Simulation summary

Q: What does r²SCAN+rVV10 give for Al4SiC4 (P63mc)?
A: The calculated lowest direct bandgap is 2.14 eV.
Experimentally, Al4SiC4 (P63mc) has a smallest direct gap of 3.2 eV (hexagonal wurtzite-type Al4SiC4, phase modulated spectroscopic ellipsometry).

Task: estimate the DFT (r2SCAN) result for AuGeBi (P3m1).
Answer: average volume per atom 23.8 A^3/atom

Task: estimate the r²SCAN+U result for Cs₂NiIrO₆ (P-3m1).
Answer: me* in the ab plane 11 m₀

Task: estimate the DFT (r2SCAN) result for Zr₅ZnGe₃ (P6₃/mcm).
Answer: imaginary dielectric function ε2 (interband only) at 3 eV 14 and imaginary dielectric function ε2 (interband only) at 5 eV 12